DFT results

When tetragonal Nb<sub>3</sub>Ru (P4/mmm, #123) is calculated with r²SCAN, the lowest q = 0 optical phonon frequency ν<sub>opt</sub> (minus sign if imaginary) is 132.4 cm^-1, the average linear thermal expansion coefficient at 300 K is 5.870 ×10⁻⁶ K⁻¹, the Grüneisen γ(300 K) is 1.606, the C<sub>p</sub> at 300 K is 96.24 J/(mol K) and the S at 298.15 K is 124.80 J/(mol K). When cubic Zr<sub>3</sub>TaN (Pm-3m, #221) is calculated with GGA-PBEsol, the lowest q = 0 optical phonon frequency ν<sub>opt</sub> (minus sign if imaginary) is 131.0 cm^-1, the average linear thermal expansion coefficient at 300 K is 5.394 ×10⁻⁶ K⁻¹, the Grüneisen γ(300 K) is 1.282, the C<sub>p</sub> at 300 K is 112.35 J/(mol K) and the S at 298.15 K is 153.15 J/(mol K). When MoP (P-6m2) is calculated with PET-OMAD-S (machine-learned potential), the lowest q = 0 optical phonon frequency ν<sub>opt</sub> (minus sign if imaginary) is 394.6 cm^-1, the average linear thermal expansion coefficient at 300 K is 6.389 ×10⁻⁶ K⁻¹, the CTE perpendicular to c at 300 K is 8.633 ×10⁻⁶ K⁻¹, the linear expansion coefficient α<sub>∥c</sub> at 300 K is 1.900 ×10⁻⁶ K⁻¹, the Grüneisen γ(300 K) is 1.621 and the C<sub>p</sub> at 300 K is 42.66 J/(mol K). When cubic Sc<sub>2</sub>AgSn (Fm-3m, #225) is calculated with PET-OMAD-S (machine-learned potential), the lowest q = 0 optical phonon frequency ν<sub>opt</sub> (minus sign if imaginary) is 89.36 cm^-1, the average linear thermal expansion coefficient at 300 K is 15.13 ×10⁻⁶ K⁻¹, the Grüneisen γ(300 K) is 1.892, the C<sub>p</sub> at 300 K is 97.92 J/(mol K) and the S at 298.15 K is 159.40 J/(mol K). When trigonal Pb<sub>3</sub>SSe<sub>2</sub> (P-3m1, #164) is calculated with r²SCAN, the lowest q = 0 optical phonon frequency ν<sub>opt</sub> (minus sign if imaginary) is 32.92 cm^-1, the average linear thermal expansion coefficient at 300 K is 24.51 ×10⁻⁶ K⁻¹, the CTE perpendicular to c at 300 K is 25.19 ×10⁻⁶ K⁻¹, the linear expansion coefficient α<sub>∥c</sub> at 300 K is 23.15 ×10⁻⁶ K⁻¹, the Grüneisen γ(300 K) is 2.772 and the C<sub>p</sub> at 300 K is 155.82 J/(mol K). We ran GGA-PBEsol on rhombohedral TlAu<sub>2</sub>Sb (R-3m, #166) and found that its lowest q = 0 optical phonon frequency ν<sub>opt</sub> (minus sign if imaginary) is 72.14 cm^-1, its average linear thermal expansion coefficient at 300 K is 16.32 ×10⁻⁶ K⁻¹, its Grüneisen γ(300 K) is 1.830, its C<sub>p</sub> at 300 K is 102.48 J/(mol K) and its S at 298.15 K is 217.24 J/(mol K). We ran PET-OMAD-S (machine-learned potential) on BeCdGe2P4 (I-4) and found that its lowest q = 0 optical phonon frequency ν<sub>opt</sub> (minus sign if imaginary) is 88.53 cm^-1, its average linear thermal expansion coefficient at 300 K is 4.737 ×10⁻⁶ K⁻¹, its Grüneisen γ(300 K) is 0.627, its C<sub>p</sub> at 300 K is 170.16 J/(mol K) and its S at 298.15 K is 201.44 J/(mol K). We ran r²SCAN on tetragonal Ga<sub>4</sub>PAs<sub>3</sub> (I-42m, #121) and found that its lowest q = 0 optical phonon frequency ν<sub>opt</sub> (minus sign if imaginary) is 88.12 cm^-1, its average linear thermal expansion coefficient at 300 K is 5.758 ×10⁻⁶ K⁻¹, its Grüneisen γ(300 K) is 0.773, its C<sub>p</sub> at 300 K is 183.36 J/(mol K) and its S at 298.15 K is 244.24 J/(mol K). We ran PET-OMAD-S (machine-learned potential) on orthorhombic InAl<sub>4</sub>As<sub>3</sub>Bi<sub>2</sub> (Imm2, #44) and found that its lowest q = 0 optical phonon frequency ν<sub>opt</sub> (minus sign if imaginary) is 37.30 cm^-1, its average linear thermal expansion coefficient at 300 K is 1.862 ×10⁻⁶ K⁻¹, its Grüneisen γ(300 K) is 0.210, its C<sub>p</sub> at 300 K is 230.2 J/(mol K) and its S at 298.15 K is 360.9 J/(mol K). In experiments on MoSi2 (I4/mmm), the linear thermal expansion coefficient is 8.25 10⁻⁶/K (293 to 1343 K), the linear thermal expansion coefficient is 9.4 10⁻⁶/K (along c) and the heat capacity is 64.14 J/(mol K) (300 K). In experiments on MoSi2 (tetragonal, I4/mmm), the linear thermal expansion coefficient is 8.25 10⁻⁶/K (in the basal plane, 293 to 1343 K). We ran r²SCAN on beta-MoSi<sub>2</sub> (P6<sub>2</sub>22, #180) and found that its lowest q = 0 optical phonon frequency ν<sub>opt</sub> (minus sign if imaginary) is 199.3 cm^-1, its average linear thermal expansion coefficient at 300 K is 6.901 ×10⁻⁶ K⁻¹, its CTE perpendicular to c at 300 K is 7.663 ×10⁻⁶ K⁻¹, its linear expansion coefficient α<sub>∥c</sub> at 300 K is 5.378 ×10⁻⁶ K⁻¹, its Grüneisen γ(300 K) is 1.750 and its C<sub>p</sub> at 300 K is 63.81 J/(mol K). When MnFe (P-6m2) is calculated with PET-OMAD-S (machine-learned potential), the lowest q = 0 optical phonon frequency ν<sub>opt</sub> (minus sign if imaginary) is 210.2 cm^-1, the average linear thermal expansion coefficient at 300 K is 7.303 ×10⁻⁶ K⁻¹, the CTE perpendicular to c at 300 K is 3.080 ×10⁻⁶ K⁻¹, the linear expansion coefficient α<sub>∥c</sub> at 300 K is 15.75 ×10⁻⁶ K⁻¹, the Grüneisen γ(300 K) is 1.655 and the C<sub>p</sub> at 300 K is 45.08 J/(mol K). As measured, MgSiO3 (Pbca) has an electronic permittivity of 2.76 (along a, 60 K, polarised infrared reflectance) and a Grüneisen parameter of 1.05 (single crystal, 295 K). As measured, MgSiO3 (clinoenstatite) has a linear thermal expansion coefficient of 8.2 10⁻⁶/K (mean coefficient). As measured, MgSiO3 (enstatite, Pbca) has a standard entropy of 66.17 J/(mol K) (298 K). As measured, MgSiO3 (phase not stated) has a heat capacity of 19.56 cal/(mol K) (298 K). When monoclinic MgSiO<sub>3</sub> (C2/m, #12) is calculated with GGA-PBEsol, the lowest q = 0 optical phonon frequency ν<sub>opt</sub> (minus sign if imaginary) is 150.6 cm^-1, the mean high-frequency relative permittivity is 2.972, the average linear thermal expansion coefficient at 300 K is 8.355 ×10⁻⁶ K⁻¹, the Grüneisen γ(300 K) is 1.171, the C<sub>p</sub> at 300 K is 82.25 J/(mol K) and the S at 298.15 K is 65.80 J/(mol K). In experiments on RuGa2 (Fddd), the heat capacity is 72.15 J/(mol K) (polycrystal, 300 K, laser flash). When orthorhombic RuGa<sub>2</sub> (Fddd, #70) is calculated with r²SCAN, the lowest q = 0 optical phonon frequency ν<sub>opt</sub> (minus sign if imaginary) is 77.56 cm^-1, the average linear thermal expansion coefficient at 300 K is 10.12 ×10⁻⁶ K⁻¹, the Grüneisen γ(300 K) is 1.954, the C<sub>p</sub> at 300 K is 71.16 J/(mol K) and the S at 298.15 K is 91.23 J/(mol K). We ran r²SCAN on HfTi3N4 (Pmmm) and found that its lowest q = 0 optical phonon frequency ν<sub>opt</sub> (minus sign if imaginary) is 145.4 cm^-1, its average linear thermal expansion coefficient at 300 K is 6.407 ×10⁻⁶ K⁻¹, its Grüneisen γ(300 K) is 1.731, its C<sub>p</sub> at 300 K is 154.32 J/(mol K) and its S at 298.15 K is 138.56 J/(mol K). Measurements on AgInTe2 (I-42d) find a linear thermal expansion coefficient of 5.5 10⁻⁶/K. When tetragonal AgInTe<sub>2</sub> (I-42d, #122) is calculated with r²SCAN, the lowest q = 0 optical phonon frequency ν<sub>opt</sub> (minus sign if imaginary) is 29.35 cm^-1, the average linear thermal expansion coefficient at 300 K is 7.234 ×10⁻⁶ K⁻¹, the Grüneisen γ(300 K) is 0.762, the C<sub>p</sub> at 300 K is 97.88 J/(mol K) and the S at 298.15 K is 191.64 J/(mol K). We ran PET-OMAD-S (machine-learned potential) on tetragonal ScPd<sub>2</sub>Cu (P4/mmm, #123) and found that its lowest q = 0 optical phonon frequency ν<sub>opt</sub> (minus sign if imaginary) is 137.8 cm^-1, its average linear thermal expansion coefficient at 300 K is 12.87 ×10⁻⁶ K⁻¹, its Grüneisen γ(300 K) is 2.066, its C<sub>p</sub> at 300 K is 96.88 J/(mol K) and its S at 298.15 K is 133.96 J/(mol K). We ran PET-OMAD-S (machine-learned potential) on half-Heusler VCoSn and found that its lowest q = 0 optical phonon frequency ν<sub>opt</sub> (minus sign if imaginary) is 232.0 cm^-1, its average linear thermal expansion coefficient at 300 K is 8.908 ×10⁻⁶ K⁻¹, its Grüneisen γ(300 K) is 1.797, its C<sub>p</sub> at 300 K is 69.36 J/(mol K) and its S at 298.15 K is 85.47 J/(mol K). When CGeSi4 (Imm2) is calculated with GGA-PBEsol, the lowest q = 0 optical phonon frequency ν<sub>opt</sub> (minus sign if imaginary) is 100.7 cm^-1, the average linear thermal expansion coefficient at 300 K is 1.964 ×10⁻⁶ K⁻¹, the Grüneisen γ(300 K) is 0.331, the C<sub>p</sub> at 300 K is 117.90 J/(mol K) and the S at 298.15 K is 120.24 J/(mol K). Measurements on BeO (P63mc) find a heat capacity of 26 J/(mol K) (ceramic, 300 K, 99.5% BeO). Measurements on BeO (hexagonal, P63mc) find a standard entropy of 3.37 cal/(mol K). When hexagonal BeO (P6<sub>3</sub>/m, #176) is calculated with GGA-PBEsol, the lowest q = 0 optical phonon frequency ν<sub>opt</sub> (minus sign if imaginary) is 238.2 cm^-1, the C<sub>p</sub> at 300 K is 26.84 J/(mol K) and the S at 298.15 K is 16.758 J/(mol K). When monoclinic Sc<sub>5</sub>AlN<sub>6</sub> (P2/m, #10) is calculated with PET-OMAD-S (machine-learned potential), the lowest q = 0 optical phonon frequency ν<sub>opt</sub> (minus sign if imaginary) is 168.2 cm^-1, the average linear thermal expansion coefficient at 300 K is 9.057 ×10⁻⁶ K⁻¹, the Grüneisen γ(300 K) is 1.930, the C<sub>p</sub> at 300 K is 226.9 J/(mol K) and the S at 298.15 K is 180.7 J/(mol K). When orthorhombic PbGe<sub>3</sub>O<sub>8</sub> (Cmmm, #65) is calculated with GGA-PBEsol, the lowest q = 0 optical phonon frequency ν<sub>opt</sub> (minus sign if imaginary) is 90.93 cm^-1, the average linear thermal expansion coefficient at 300 K is 6.269 ×10⁻⁶ K⁻¹, the Grüneisen γ(300 K) is 1.225, the C<sub>p</sub> at 300 K is 223.0 J/(mol K) and the S at 298.15 K is 208.4 J/(mol K). As measured, B (phase not stated) at ambient pressure has a linear thermal expansion coefficient of 5 10⁻⁶/K (296 K, boron fibre, density 2.4 g/cm3) and a linear thermal expansion coefficient of 5 10⁻⁶/K (273 to 373 K). As measured, B (β, R-3m) at ambient pressure has a linear thermal expansion coefficient of 5 10⁻⁶/K (273 to 373 K) and a Grüneisen parameter of 1 (high-temperature limit, thermal expansion data). As measured, B (β-rhombohedral, R-3m) at ambient pressure has a heat capacity of 2.65 cal/(mol K) (298 K). We ran PET-OMAD-S (machine-learned potential) on α-B (at 10 GPa) and found that its lowest q = 0 optical phonon frequency ν<sub>opt</sub> (minus sign if imaginary) is 510.5 cm^-1, its average linear thermal expansion coefficient at 300 K is 2.526 ×10⁻⁶ K⁻¹, its CTE perpendicular to c at 300 K is 1.113 ×10⁻⁶ K⁻¹, its linear expansion coefficient α<sub>∥c</sub> at 300 K is 5.353 ×10⁻⁶ K⁻¹, its Grüneisen γ(300 K) is 0.663 and its C<sub>p</sub> at 300 K is 10.51 J/(mol K). As measured, FeAs2 (Pnnm) at ambient pressure has a heat capacity of 17.8 cal/(mol K) (283 to 373 K) and a standard entropy of 80.1 J/(mol K) (298.15 K, evaluated compilation). We ran r²SCAN on FeAs2 (Pnnm) (at 4 GPa) and found that its lowest q = 0 optical phonon frequency ν<sub>opt</sub> (minus sign if imaginary) is 137.4 cm^-1, its average linear thermal expansion coefficient at 300 K is 6.766 ×10⁻⁶ K⁻¹, its Grüneisen γ(300 K) is 1.353, its C<sub>p</sub> at 300 K is 67.29 J/(mol K) and its S at 298.15 K is 73.17 J/(mol K). Experiment gives ZrO2 (P42/nmc) a linear thermal expansion coefficient of 10.5 10⁻⁶/K (tetragonal, ceramic, 303 to 873 K, Y2O3-stabilised (Y-TZP)), a linear thermal expansion coefficient of 8.4 10⁻⁶/K (TZP ceramic), a linear thermal expansion coefficient of 11.4 10⁻⁶/K (tetragonal, along c, yttria-stabilised) and a heat capacity of 51.6 J/(mol K) (tetragonal, ceramic, 298 K). When ZrO2 (P42/nmc) is calculated with r²SCAN, the lowest q = 0 optical phonon frequency ν<sub>opt</sub> (minus sign if imaginary) is 103.3 cm^-1, the average linear thermal expansion coefficient at 300 K is 10.14 ×10⁻⁶ K⁻¹, the CTE perpendicular to c at 300 K is 8.626 ×10⁻⁶ K⁻¹, the linear expansion coefficient α<sub>∥c</sub> at 300 K is 13.18 ×10⁻⁶ K⁻¹, the Grüneisen γ(300 K) is 2.019 and the C<sub>p</sub> at 300 K is 57.60 J/(mol K). When cubic MgCu<sub>2</sub>Ga (Fm-3m, #225) is calculated with r²SCAN, the lowest q = 0 optical phonon frequency ν<sub>opt</sub> (minus sign if imaginary) is 114.8 cm^-1, the average linear thermal expansion coefficient at 300 K is 21.51 ×10⁻⁶ K⁻¹, the Grüneisen γ(300 K) is 2.359, the C<sub>p</sub> at 300 K is 98.60 J/(mol K) and the S at 298.15 K is 141.32 J/(mol K). We ran PET-OMAD-S (machine-learned potential) on orthorhombic HfZr<sub>3</sub>N<sub>4</sub> (Pmmm, #47) and found that its lowest q = 0 optical phonon frequency ν<sub>opt</sub> (minus sign if imaginary) is 128.3 cm^-1, its average linear thermal expansion coefficient at 300 K is 6.663 ×10⁻⁶ K⁻¹, its Grüneisen γ(300 K) is 1.776, its C<sub>p</sub> at 300 K is 158.24 J/(mol K) and its S at 298.15 K is 160.08 J/(mol K). We ran r²SCAN on tetragonal Cu<sub>2</sub>HgSiSe<sub>4</sub> (I-42m, #121) and found that its lowest q = 0 optical phonon frequency ν<sub>opt</sub> (minus sign if imaginary) is 35.16 cm^-1, its average linear thermal expansion coefficient at 300 K is 9.207 ×10⁻⁶ K⁻¹, its Grüneisen γ(300 K) is 1.079, its C<sub>p</sub> at 300 K is 188.88 J/(mol K) and its S at 298.15 K is 307.84 J/(mol K). We ran PET-OMAD-S (machine-learned potential) on tetragonal YAu<sub>2</sub> (I4/mmm, #139) and found that its lowest q = 0 optical phonon frequency ν<sub>opt</sub> (minus sign if imaginary) is 80.98 cm^-1, its average linear thermal expansion coefficient at 300 K is 14.24 ×10⁻⁶ K⁻¹, its CTE perpendicular to c at 300 K is 15.19 ×10⁻⁶ K⁻¹, its linear expansion coefficient α<sub>∥c</sub> at 300 K is 12.35 ×10⁻⁶ K⁻¹, its Grüneisen γ(300 K) is 2.253 and its C<sub>p</sub> at 300 K is 75.18 J/(mol K). We ran PET-OMAD-S (machine-learned potential) on tetragonal WMo<sub>2</sub>Cr (P4/mmm, #123) and found that its lowest q = 0 optical phonon frequency ν<sub>opt</sub> (minus sign if imaginary) is 148.2 cm^-1, its average linear thermal expansion coefficient at 300 K is 5.619 ×10⁻⁶ K⁻¹, its CTE perpendicular to c at 300 K is 5.301 ×10⁻⁶ K⁻¹, its linear expansion coefficient α<sub>∥c</sub> at 300 K is 6.254 ×10⁻⁶ K⁻¹, its Grüneisen γ(300 K) is 1.691 and its C<sub>p</sub> at 300 K is 93.44 J/(mol K). We ran GGA-PBEsol on tetragonal BiCuOTe (P4/nmm, #129) and found that its lowest q = 0 optical phonon frequency ν<sub>opt</sub> (minus sign if imaginary) is 49.90 cm^-1, its average linear thermal expansion coefficient at 300 K is 19.90 ×10⁻⁶ K⁻¹, its Grüneisen γ(300 K) is 2.230, its C<sub>p</sub> at 300 K is 97.72 J/(mol K) and its S at 298.15 K is 159.32 J/(mol K). In experiments on RuS2 (Pa-3), the heat capacity is 60.81 J/(mol K) (powder, 298.15 K, adiabatic calorimetry) and the standard entropy is 48 J/(mol K) (cubic, 298 K). When laurite (RuS<sub>2</sub>) is calculated with PET-OMAD-S (machine-learned potential), the lowest q = 0 optical phonon frequency ν<sub>opt</sub> (minus sign if imaginary) is 169.3 cm^-1, the average linear thermal expansion coefficient at 300 K is 6.672 ×10⁻⁶ K⁻¹, the Grüneisen γ(300 K) is 1.462, the C<sub>p</sub> at 300 K is 63.15 J/(mol K) and the S at 298.15 K is 57.99 J/(mol K). We ran r²SCAN on HgCdSSe (Pmm2) and found that its lowest q = 0 optical phonon frequency ν<sub>opt</sub> (minus sign if imaginary) is 25.49 cm^-1, its average linear thermal expansion coefficient at 300 K is 2.820 ×10⁻⁶ K⁻¹, its Grüneisen γ(300 K) is 0.325, its C<sub>p</sub> at 300 K is 95.24 J/(mol K) and its S at 298.15 K is 175.72 J/(mol K).